Q: What does r²SCAN give for the Sr-Ca-Ag compound Sr4Ca3Ag2 (C2/m)?
A: The crystal binding energy relative to isolated atoms is 2.25 eV/atom and the calculated density is 3.05 g/cm^3.

Q: What does PET-OMat-S (machine-learned potential) give for zirconium niobium tungsten nitride (ZrNbW2N4) (Pmm2)?
A: The volume is 10.8 A^3/atom.

Q: What does r²SCAN give for calcium magnesium silicide (CaMgSi) (Pnma)?
A: The volume is 22.8 A^3/atom.
As measured, CaMgSi (Pnma) has a volume of 22.68 Å³/atom (100 K, diffraction).

Task: estimate the GGA-PBEsol result for lead tin selenide (Pb3SnSe4) (R-3m).
Answer: calculated electronic band gap 0.00 eV

Q: What does GGA-PBEsol give for fluorite-type NpH2 ((001) in-plane biaxial strain of +2.4%) (remark: not the ground state)?
A: The volume is 11.4 A^3/atom.

Task: estimate the r²SCAN result for the Pt-In-Bi compound Pt5InBi (P4/mmm).
Answer: electric field gradient (EFG) V_zz at indium nuclei -1.70 ×10²¹ V/m², In-site field-gradient asymmetry parameter 0.00, abs(C_Q) for In 31.7 MHz, position of the highest-frequency peak in the indium NQR spectrum 5.28 MHz, electric field gradient (EFG) V_zz at bismuth nuclei -10.7 ×10²¹ V/m² and Bi-site field-gradient asymmetry parameter 0.00

Task: estimate the r²SCAN+rVV10 with HSE06 band edges result for Zn on the Cd site in ordered Cd0.5Zn0.5Se (R3m) (at the chemical potential limit most favorable to the defect) (remark: Its formation energy is below zero at every Fermi level, so either the crystal takes up this defect in bulk, or a competing phase that would limit it isn't listed).
Answer: ΔH_f (E_F = E_VBM + E_g/2) -0.11 eV

Task: estimate the r²SCAN+rVV10 result for a (110)-oriented surface of Ca4Sb2S (I-42d) (terminated by Ca (out of CaSb), with Ca, Sb (out of CaSb) and S beneath).
Answer: depth of empty surface states below the conduction band minimum 0.74 eV and tensile surface stress τ averaged over in-plane directions 0.8 N/m

Q: What does r²SCAN+SOC give for sodium copper oxide (NaCuO) (I4/mmm) (remark: The holes are so heavy that they may hop rather than move in bands, which the calculation assumes)?
A: The undoped Seebeck coefficient α at 900 K (scattering rate ∝ DOS) is -934 μV K⁻¹.

Task: estimate the r²SCAN+rVV10 result for La3RhSb (Pnma).
Answer: per-atom electron population of the occupied La(5d) states 2.1, band center ε_5d − E_F of occupied La states -2.04 eV, per-atom electron population of the occupied La(4f) states 0.2, band center ε_4f − E_F of occupied La states -2.04 eV, per-atom electron population of the occupied Rh(4d) states 8.2 and band center ε_4d − E_F of occupied Rh states -2.87 eV

Task: estimate the GGA-PBEsol result for PbHg2ZnTe3S (Pmm2).
Answer: volume 32.8 A^3/atom

Q: What does r²SCAN+rVV10 give for hexagonal AlN(10-10)/monoclinic LuNbO4(110)?
A: The work of separation is 2.14 J/m2, the shortest distance across the interface is 1.76 Å and the interfacial dipole is 1.65 eV.

Task: estimate the r²SCAN+rVV10 result for the Cs-Pd-Bi compound Cs2PdBi2 (Cmcm).
Answer: electric field gradient (EFG) V_zz at bismuth nuclei 54.8 ×10²¹ V/m², Bi-site field-gradient asymmetry parameter 0.02, abs(C_Q) for Bi 559 MHz and position of the highest-frequency peak in the bismuth NQR spectrum 93.2 MHz

Q: What does r²SCAN give for Zr3Pd4P4 (Pm)?
A: The electronic DOS at the Fermi energy is 0.11 per eV per atom.

Q: What does r²SCAN+rVV10 give for C6H8FeN10O2S2 (C2/c)?
A: The L* is 42, the a* coordinate in CIELAB color space is -1, the CIE b* is -3 and the CIELAB chroma C* is 3.

Q: What does r²SCAN+rVV10 give for cubic Ir(110)/sulvanite-type Cu3VSe4(100), fit 3?
A: The shortest distance across the interface is 2.38 Å and the interfacial dipole is 0.216 eV.